In the lab, Ta2Se (P4/nmm) shows a volume of 18.67 Å³/atom (diffraction). Calculations on Ta2Se [P4/nmm] with vdW-DF3-opt2 yield a volume of 19 A^3/atom. With DFT (PBE), we obtain for LaRh₃Ga₂ [No. 191] a lowest plasma frequency ωp along any direction of 3.30 eV, a largest principal plasma frequency of 7.43 eV, a root mean square Fermi velocity of 5.33 10⁵ m/s, a ρλ figure of merit of 11.6 10⁻¹⁶ Ω m², a (ρλ)_min (best transport axis) of 5.8 10⁻¹⁶ Ω m² and a ρ × λ (worst-case axis) of 23.2 10⁻¹⁶ Ω m². Calculations on RbLiTeO₃ [No. 160] with r2SCAN meta-GGA yield an energy above the lowest-energy combination of other phases of 82 meV per atom. With r2SCAN+rVV10, we obtain for FeCl4 [P2/m] a mass density of 2.91 g/cc, an energy above the lowest-energy combination of other phases of 134 meV per atom and a cohesive energy (E_coh) of 2.86 eV per atom. With r2SCAN meta-GGA, we obtain for Cu2ZrBr3Cl3 [P3] a formation enthalpy of -1.2 eV per atom. Calculations on Ba3AuBiI2 [P4/mmm] with HSE06 hybrid DFT yield a calculated Eg (direct) of 1.51 eV and a mass density of 5.15 g/cc. Experimentally, RuSi (phase not stated) has a formation enthalpy of -15.9 kcal/mol, or -0.345 eV/atom (298 K). With DFT-LDA, we obtain for CsCl-type RuSi a formation enthalpy of -0.7 eV per atom. Calculations on BaHgO₂ [No. 166] (-1.5% biaxial strain in the (0001) plane, other dimensions held) with r2SCAN meta-GGA yield a strain energy per atom of 3.879 meV per atom and a mean in-plane stress (negative in compression) of -1.513 GPa. Calculations on CsNaSiO3 [Fmmm] with r2SCAN meta-GGA yield a mass density of 3.58 g/cc, an energy above the lowest-energy combination of other phases of 132 meV per atom and a cohesive energy (E_coh) of 4.88 eV per atom. Calculations on Pb₂SnTiO₆ [No. 14] (+1.5% biaxial strain in the (001) plane) with PET-OMAD-S (machine-learned potential) yield a strain energy per atom of 5.014 meV per atom and a mean in-plane stress (negative in compression) of 4.113 GPa. Calculations on Cu₄Mn₅F₁₈ [No. 1] with r2SCAN meta-GGA yield a mass density of 4.45 g/cc, an energy above the lowest-energy combination of other phases of 28 meV per atom and a cohesive energy (E_coh) of 4.17 eV per atom. Measurements on ZnTe (F-43m) find a highest zone-centre phonon of 177 cm⁻¹ (zinc blende, single crystal, 300 K, off-resonance Raman). Calculations on ZnTe with DFT (PBEsol) (remark: without LO-TO splitting) yield a maximum zone-center phonon frequency (no LO-TO splitting) of 183 cm^-1. Calculations on Ni incorporated on the Pt sublattice in orthorhombic PtSi [No. 62] (1 in 16) with r2SCAN meta-GGA yield a DOS near EF (about ±0.4 eV) of 0.237 states/eV per atom. With r2SCAN+rVV10, we obtain for Li2CdZn [F-43m] a mass density of 4.94 g/cc, an energy above the lowest-energy combination of other phases of 14 meV per atom, a cohesive energy (E_coh) of 1.77 eV per atom and a total density of states (TDOS) at EF of 0.30 per eV per atom. With LDA (VWN), we obtain for MgCu₂Ge [No. 225] a DOS near EF (about ±0.2 eV) of 0.268 states/eV per atom and a ⟨vF⟩ of 7.616 10⁵ m/s. Experimentally, unstrained SiO2 (P42/mnm) has an optical gap of 8.75 eV (single crystal, 290 K, optical absorption threshold). With HSE06@PBE, we obtain for beta-cristobalite SiO₂ [No. 122] (-1.5% biaxial strain in the (110) plane) a calculated direct band gap of 7.838 eV. Calculations on Ca₃SiO [No. 221] with r2SCAN+rVV10 yield a mass density of 2.66 g/cc, an energy above the lowest-energy combination of other phases of -29 meV per atom and a cohesive energy (E_coh) of 4.54 eV per atom. Calculations on HfPtSe₄ [No. 12] (+3.6% biaxial strain in the (100) plane) with PBE+D3(BJ) yield a DOS near EF (about ±0.2 eV) of 0.155 states/eV per atom, a strain energy per atom of 18.28 meV per atom and a mean in-plane stress (negative in compression) of 3.553 GPa. With PBE+D3(BJ), we obtain for a nanosheet of InS [No. 194] (1 layer) an energy of cleavage of 0.3 J/m^2. With DD-r2SCANH with spin-orbit coupling, we obtain for defect chalcopyrite HgAl₂Te₄ a difference between the lowest direct and fundamental band gaps (E_dir − Eg) in DD-r2SCANH of 0.03 eV. Calculations on FeCr₂Se₅ [No. 63] with DFT (PBEsol) yield a volume of 19 A^3/atom. Calculations on Ba₂BiMgO₆ [No. 225] with r2SCAN meta-GGA yield a minimum ħω_p over polarizations of 1.53 eV, a fraction of incident solar radiation absorbed by a flat surface of 82 %, a visible light transmittance of a film 200 nm thick of 57 %, a reflectance at 633 nm of 6 %, a −ε1/ε2 at 633 nm of 0.00 and a reflectance difference between polarizations at 633 nm of 0 points. With r2SCAN meta-GGA, we obtain for K₂WTcO₆ [No. 123] an energy above the lowest-energy combination of other phases of 5 meV per atom. With DFT (PBEsol), we obtain for antifluorite Na₂O (at 10 GPa) a lowest optical phonon frequency at Γ (imaginary shown as negative) of 286.1 cm^-1, a directionally averaged lattice thermal conductivity κL at 300 K of 20.98 W/(m·K) and a mean κ_lat of the monoisotopic crystal at T = 300 K of 20.98 W/(m·K). Calculations on Ga₃AlP₄ [No. 156] with DFT (PBEsol) yield a stiffness matrix element C33 of 185.0 GPa, a stiffness matrix element C44 of 40.27 GPa, a VRH Poisson's ratio of 0.255, an estimated Vickers hardness (empirical correlation) of 7.542 GPa, a polycrystalline longitudinal sound velocity of 6.401 km s⁻¹ and an aggregate shear-wave velocity VS of 3.673 km s⁻¹. Calculations on SrCaTi₂O₆ [No. 31] with r2SCAN+rVV10 yield a mass density of 4.62 g/cc, an energy above the lowest-energy combination of other phases of 14 meV per atom and a cohesive energy (E_coh) of 6.61 eV per atom. Calculations on Ba₂Pt₉B₆ [No. 191] with r2SCAN meta-GGA yield a mass density of 12.99 g/cc, a cohesive energy (E_coh) of 5.93 eV per atom and a total density of states (TDOS) at EF of 0.22 per eV per atom. Calculations on TiVPdSb₃ [No. 161] with r2SCAN meta-GGA yield a volume of 22 A^3/atom. With r2SCAN meta-GGA, we obtain for HfPdSb [Pnma] a volume of 19 A^3/atom. Calculations on TmTl₇ [No. 225] with PET-OMat, Reuss's bound at 300 K, on a structure that the potential relaxed and DFT didn't yield a bulk modulus in the Reuss approximation at 300 K computed with a machine-learned force field of 28 GPa. With r2SCAN+D4, we obtain for W₂O₃Cl₆ [No. 35] a formation enthalpy of -1.6 eV per atom. Calculations on Li₂CdGe [No. 225] with r2SCAN meta-GGA yield a formation enthalpy of -0.3 eV per atom.